Calculated properties

* Li$_3$AgCr$_2$O$_8$ [C2/m]: an optimally tuned hybrid (PBE-based, with a spin-orbit correction) computed lowest direct band gap minus fundamental band gap from the optimally tuned hybrid 0.00 eV
* AlGaN$_2$ [R$\bar{3}$m]: GGA-PBEsol Hill-averaged shear modulus G$_H$ 177.5 GPa, VRH Young's modulus 429.9 GPa, elastic constant C$_{11}$ 544.5 GPa, elastic constant C$_{12}$ 122.8 GPa, elastic constant C$_{13}$ 77.45 GPa
* Ca$_2$ScSbO$_6$ [C2/m]: r²SCANh computed E$_g$ 5.40 eV
* wurtzite AlN [P63mc], O on N's site: r²SCAN E$_{form}$ (mid-gap Fermi level, growth conditions favoring the defect) -0.06 eV
* Th$_2$RhIrP$_2$ [Imm2]: r²SCAN net spin moment 0.00 Bohr magnetons per atom
* Tl$_2$ZrF$_6$ [P$\bar{3}$m1]: r²SCAN average volume per atom 17.3 Å³/atom
* NaH$_2$S(SeH) [Pmc2$_1$]: DD-RSH-CAM with spin-orbit coupling computed E$_g$ 5.32 eV
* VWN$_2$ [Pbcm]: r²SCAN maximum local magnetic moment 1.91 Bohr magnetons, μ$_{0M}$ 0.00 T
* rock-salt ZrN, +1.2% biaxial strain in the (001) plane: GGA-PBE D(E) averaged from about 0.2 eV below to about 0.2 eV above E$_F$ 0.343 states/eV per atom, mean magnitude of the group velocity on the Fermi surface 9.875 10⁵ m/s, isotropically averaged Drude plasma energy 8.547 eV, bare in-plane plasma frequency ω$_p$,ab 8.477 eV, intraband plasma energy for polarisation parallel to the c axis 8.685 eV, (ρλ)_avg over directions 6.869 10⁻¹⁶ Ω m²; vs expt.: ZrN (Fm-3m): plasma energy 8.08 eV (film, Drude-Lorentz fit to a published dielectric function), plasma energy 7.66 eV (film, 295 K, Drude-Lorentz fit to published optical spectra)
* PdSO$_4$ [C2/c]: r²SCAN dimensionless Fröhlich parameter α (electrons) 2.18, large electron polaron binding energy 186.0 meV, mode-averaged longitudinal polar-optical phonon energy 83 meV, clamped-ion dielectric constant ε$_∞$ for polaron modeling 3.86, static dielectric constant ε$_0$ in the Fröhlich polaron model 5.6
* MnScTiO$_4$ [Cmc2$_1$]: r²SCAN+U density 4.66 g/cm3, energy above the convex hull of competing phases 61 meV/atom
* LiCaPdH$_3$ [P6$_3$/m]: r²SCAN net spin moment 0.00 Bohr magnetons per atom
* ZrRhP [F-43m]: G₀W₀@r²SCAN smallest vertical quasi-particle gap at the G₀W₀ level with an r²SCAN reference 2.09 eV, offset of the smallest direct gap above the band gap in G0W0 starting from r2SCAN 0.23 eV
* RbLuI$_3$ [P6$_3$/mmc]: r²SCAN+rVV10, for the best-conducting or the mean polarisation ħω at interband Im ε = 1 (best-conducting or mean polarization) 0.51 eV, energy of the first plasmon for the polarisation of highest conductivity or averaged over polarisations 1.69 eV
* Ba$_5$Gd$_2$Te$_4$Se$_4$ [Cmmm]: r²SCAN+rVV10 net spin moment 0.00 Bohr magnetons per atom
* Sc$_2$(SO$_3$)(SO$_4$)$_2$ [Cc]: r²SCAN density 2.65 g/cm3, energy above the convex hull of competing phases 48 meV/atom, cohesive energy (E$_{coh}$) 5.22 eV per atom